Simulation summary

With r²SCAN+U, we obtain for Li$_{7}$CuFe$_{2}$O$_{10}$ (space group P$\bar{1}$) a crystallographic density D$_{x}$ of 3.85 g/cm³ and an E$_{compound}$ − E$_{competing}$ phases of 13 meV/atom. With DFT (PBEsol), we obtain for LuOs$_{2}$Si$_{2}$ (space group I4/mmm) an electrical resistivity at 300 K of 17 μΩ·cm. Calculations on B2 MgAg with DFT (PBEsol) yield a density of states within about 0.4 eV of the Fermi energy of 0.284 states/eV per atom. With r²SCANh, we obtain for orthorhombic LiO$_{2}$ a calculated direct band gap of 1.79 eV and a crystallographic density D$_{x}$ of 2.39 g/cm³. With DFT (PBE), we obtain for Ba$_{2}$CaTeO$_{6}$ (space group Fm$\bar{3}$m) (pressure: 6 GPa) a total (electronic + ionic) dielectric constant of 18. Calculations on delta-Pd2Al3 (space group P-3m1) with DFT (PBEsol) yield a ΔH$_{f}$ of -0.8 eV/atom. With PBEsol with the coupling to phonons, we obtain for PdAgPb$_{4}$ (space group I422) a Sommerfeld coefficient of 9.59 mJ/(mol K²). Calculations on Nb$_{2}$GeB$_{2}$ (space group P$\bar{6}$m2) with r2SCAN meta-GGA yield a r2SCAN resistivity of a square wire of width 8 nm at 300 K of 31.9 μΩ·cm. Calculations on BaTh3Ir2Pt2 (space group Pmmn, orthorhombic) with r²SCAN+rVV10 yield a net spin moment of 0.0 μB per atom. Calculations on a two-dimensional (2D) nanosheet of ordered BiBr$_{0.5}$I$_{2.5}$ (space group Cm) (layer count 2) with PET-OMat-S+D3(BJ) (machine-learned potential) yield a cleavage energy of 0.2 J/m². With DFT (PBEsol), we obtain for C15 CeOs$_{2}$ an electrical resistivity at 300 K of 95 μΩ·cm. Calculations on Ba2InSbSe5 (space group Cmc21) with r²SCAN+rVV10 yield a cell volume per atom of 30 A^3/atom. In the lab, it shows a volume of 29.56 Å³/atom (153 K, diffraction). Calculations on Na$_{2}$ZnGeO$_{4}$ (space group C2/m) with AM05+U yield a calculated min. direct gap of 2.172 eV. With rev-vdW-DF2, we obtain for a sheet of GeBiInTe4 (space group R3m) (1 layer) a cleavage energy of 0.3 J/m². With DFT (PBEsol), we obtain for TiAgGa$_{2}$ (space group P3m1) (remark: without LO-TO splitting) an ω$_{max}$(Γ) of 245 cm^-1. Calculations on Zr$_{2}$TiTaP$_{2}$ (space group Immm) with anisotropic Eliashberg theory in PBEsol yield a T$_{c}$ obtained by solving the anisotropic Eliashberg equations of 0.3 K.